Calculated properties

Task: estimate the PBE result for tetragonal strontium dicarbide.
Answer: mean atomic volume 19.3 Å³ per atom
In the lab, it shows a volume of 19.09 Å³/atom (diffraction).

Task: estimate the PBEsol result for platinum (under 3 GPa).
Answer: mean atomic volume 14.9 Å³ per atom
When Pt (Fm-3m) at ambient pressure is measured, the volume is 15.09 Å³/atom (diffraction).

Q: What does rev-vdW-DF2 give for CdCl2-type cadmium(II) bromide (space group R-3m, #166) (biaxial ε_∥ = -1.2%, (0001) plane)?
A: The mean atomic volume is 28.7 Å³ per atom.

Task: estimate the PBE result for rock salt lithium chloride.
Answer: mean atomic volume 17.0 Å³ per atom
When it is measured, the volume is 17.00 Å³/atom (diffraction).

Q: What does r2SCAN+rVV10 give for RbLa2AgSe4 (space group R-3m, #166)?
A: The mean atomic volume is 29.5 Å³ per atom.

Q: What does PET-OMAD-S (machine-learned potential) give for B2 AuZn (space group Pm-3m)?
A: The mean atomic volume is 15.3 Å³ per atom.
In experiments on it, the volume is 16.23 Å³/atom (diffraction).

Q: What does r2SCAN+rVV10 give for TlBiO2 (space group P2/c)?
A: The mean atomic volume is 19.9 Å³ per atom.

Q: What does r2SCAN give for CoBe4Ga (space group F-43m, #216)?
A: The mean atomic volume is 8.8 Å³ per atom.